Computed values

AgZnF4 (P21/c)
functional: r2SCAN meta-GGA
modulus of rigidity: 23.6 GPa
Young's modulus E: 65.0 GPa
ν: 0.37
mass density: 5.36 g/cm3
hydrostatic bulk modulus: 81.8 GPa
Ranganathan–Ostoja-Starzewski anisotropy index: 3.5

gold(II) sulfate (Pbca), niobium at the sulfur position
functional: the study of a defect in HSE06 (with r2SCAN+rVV10's lattice and size correction)
HSE06 donor charge transition level below the conduction band minimum: 1.97 eV
EA − E_VBM of the defect (HSE06): 1.82 eV
deepest defect energy level above the VBM or below the CBM, whichever is closer (DFT-HSE06): 1.43 eV

NiRh5 (P4/mmm), +1% strain applied along the [001] axis
functional: r2SCAN meta-GGA
length of lattice vector a: 2.670 Å
cell length c: 11.15 Å
mass density: 11.97 g/cm3
average nearest-neighbor distance ⟨dNN⟩: 2.618 Å
smallest first-neighbour distance of nickel: 2.565 Å
first-shell Ni bond distance (max.): 2.670 Å

KCm2F8 (C2/m)
functional: r2SCAN meta-GGA
shortest Cm–F bond length: 2.28 Å
shortest K–F bond length: 2.79 Å

Ta3SiN (Cmcm), (130) surface
functional: r2SCAN meta-GGA
electron work function: 4.0 eV

C8H10N4O4S (P-1)
functional: r2SCAN+rVV10
energy above the convex hull: 303 meV per atom
atomization energy per atom: 4.65 eV/atom
mass density: 1.69 g/cm3

Ir2Ti2Dy (I4/mmm)
functional: r2SCAN+DMFT at 600 K with a fixed double counting
remark: 4f levels left out
percentage of magnetic-ion-derived states at the poorer edge of the DMFT gap Eg, reported as 0 if Eg is zero or set by a wide band: 0.00 %

K2NiF4-type MgRb2F4, +1% strain applied along the [100] axis
functional: r2SCAN+D3(BJ)
average volume per atom: 16 Å³ per atom

Ta2CSb2 (R-3m)
functional: r2SCAN+rVV10
interband imaginary permittivity ε″ at 0.5 eV: 27
interband imaginary permittivity ε″ at 0.75 eV: 44
interband imaginary permittivity ε″ at 1 eV: 32
interband imaginary permittivity ε″ at 1.25 eV: 24
interband imaginary permittivity ε″ at 1.5 eV: 15
interband imaginary permittivity ε″ at 2 eV: 20

MnNi3Lu2Ge4 (P-4m2)
functional: WC
remark: doubtful
magnetic moment: 0.2 μ_B/atom

Tl2KI3 (Immm)
functional: r2SCAN+rVV10
energy above the convex hull: 15 meV per atom
atomization energy per atom: 2.70 eV/atom
mass density: 5.41 g/cm3
formation energy per atom including spin-orbit coupling: -0.970 eV/atom

BiMg7 (Fm-3m)
functional: r2SCAN meta-GGA
ħω_p (intraband, unscreened): 5.88 eV
energy of the lowest plasmon mode: 11.43 eV
localised surface plasmon Q factor (−ε1/ε2) for 633 nm light: 0.80
solar absorptance αs (opaque): 21 %
luminous transmittance of a 10 nm thick film: 14 %
average interband dielectric loss factor ε″ over the 800–2500 nm band: 58

PbNiFe2 (F-43m)
functional: r2SCAN-L
average volume per atom: 14 Å³ per atom

diarsenic triselenide (Pnma), hydrogen in an interstitial position
functional: HSE06 hybrid DFT
remark: The perfect crystal gains by a distortion that a defect or a carrier set off in another calculation, so it is probably unstable at 0 K, and these numbers are for the undistorted form
(1+/1-) transition level above the valence band: 1.01 eV
(1+/1-) transition level below the conduction band: 0.27 eV

Nb2AlC/4H-SiC(0001) Schottky junction
functional: r2SCAN with HSE06 band edges
remark: this method failed its lab check
electron injection barrier: 0.59 eV
hole injection barrier: 2.54 eV

Sr8P5F (I-4)
functional: HSE06 + spin-orbit coupling
undoped Seebeck coefficient at 900 K: -431 μV/K

stannous selenide (P21/m), T = 300 K
functional: r2SCAN+rVV10
frequency ω at which the normalized cumulative κL of 100 nm grains reaches 50%: 48 cm^-1
frequency ω at which the normalized cumulative κL of 100 nm grains reaches 90%: 131 cm^-1

AuKSe (Pnma)
functional: DFT (PBEsol)
conduction-band effective mass: 0.40 m_e

CeBa2F8 (C2/m)
functional: r2SCAN meta-GGA
energy above the convex hull: 22 meV per atom
atomization energy per atom: 5.50 eV/atom
mass density: 5.48 g/cm3

orthorhombic diantimony triselenide, hydrogen in an interstitial position
functional: HSE06 hybrid DFT
remark: The perfect crystal gains by a distortion that a defect or a carrier set off in another calculation, so it is probably unstable at 0 K, and these numbers are for the undistorted form
(1+/0) donor level above the valence band: 0.87 eV
(1+/0) donor level below the conduction band: 0.01 eV

alpha-sodium ferrite (R-3m)
functional: r2SCAN+U
maximum local moment m_max: 4.03 μB
spontaneous magnetization: 0.00 T
energy of the lowest non-ferromagnetic order relative to the ferromagnetic state: -1 meV per magnetic atom
measured: saturation moment per atom 1.25 μB (in a saturating field, pulsed-field magnetization to 25 T); NaFeO2 (β, Pna21): ordered moment 4.2 μB (for Fe, 290 K)

Mg2RhSi2 (C2/m), (10-1) surface
functional: r2SCAN meta-GGA
surface energy: 1.3 J/m²

orpiment (arsenious sulfide) (P21/c), As and S on each other's sites, charge: 0
functional: r2SCAN+rVV10
ΔE for site exchange of a nearby atom pair: 1.61 eV

MoNbTa4 (Amm2)
functional: MACE-MPA-0 (machine-learned potential)
average volume per atom: 18 Å³ per atom